{"compound": "RbTlCu₂H₄", "space_group": "F4̄3m, cubic", "method": "r²SCAN0", "volume [Å³ per atom]": 14}
{"compound": "Tl₄AsP₃S₈Se₈", "space_group": "C2, monoclinic", "method": "DFT-r2SCAN", "volume [Å³ per atom]": 28}
{"compound": "Cd₃Te₂S", "space_group": "Cc, monoclinic", "method": "DFT-r2SCAN", "volume [Å³ per atom]": 32}
{"compound": "Hf₂CuAuGa₂", "space_group": "P3m1, trigonal", "method": "DFT-r2SCAN", "volume [Å³ per atom]": 17}
{"compound": "C₁₀H₄N₄S₄", "space_group": "P2₁/c, monoclinic", "experiment": "volume 13.06 Å³/atom (291 K, diffraction)", "method": "HSE06+D3", "volume [Å³ per atom]": 13}
{"compound": "Y₃ThRu₄", "space_group": "R3̄m, rhombohedral", "method": "DFT-r2SCAN", "volume [Å³ per atom]": 20}
{"compound": "Na2CaCeSe4", "space_group": "P2/m", "method": "r²SCAN+rVV10", "volume [Å³ per atom]": 26}
{"compound": "Ba₆Zn₂HgIn₃", "space_group": "Immm, orthorhombic", "method": "MACE-MPA-0 (machine-learned potential)", "volume [Å³ per atom]": 37}
{"compound": "NiNb2O4(SO3)2", "space_group": "P-1", "method": "r²SCAN+U", "volume [Å³ per atom]": 13}
{"compound": "PbCu₁₆Cd₈Si₇Te₃₂", "space_group": "P4̄2m, tetragonal", "method": "HSEsol", "volume [Å³ per atom]": 28}
{"compound": "LaCoGe₃", "space_group": "I4mm, tetragonal", "system": "+1% biaxial strain in the (001) plane", "experiment": "unstrained LaCoGe3 (I4mm): volume 18.67 Å³/atom (diffraction)", "method": "DFT-PBEsol", "volume [Å³ per atom]": 18}
{"compound": "O1-nickel dioxide", "system": "+0.8% uniaxial strain along [1-100]", "method": "HSE06+D3", "volume [Å³ per atom]": 10}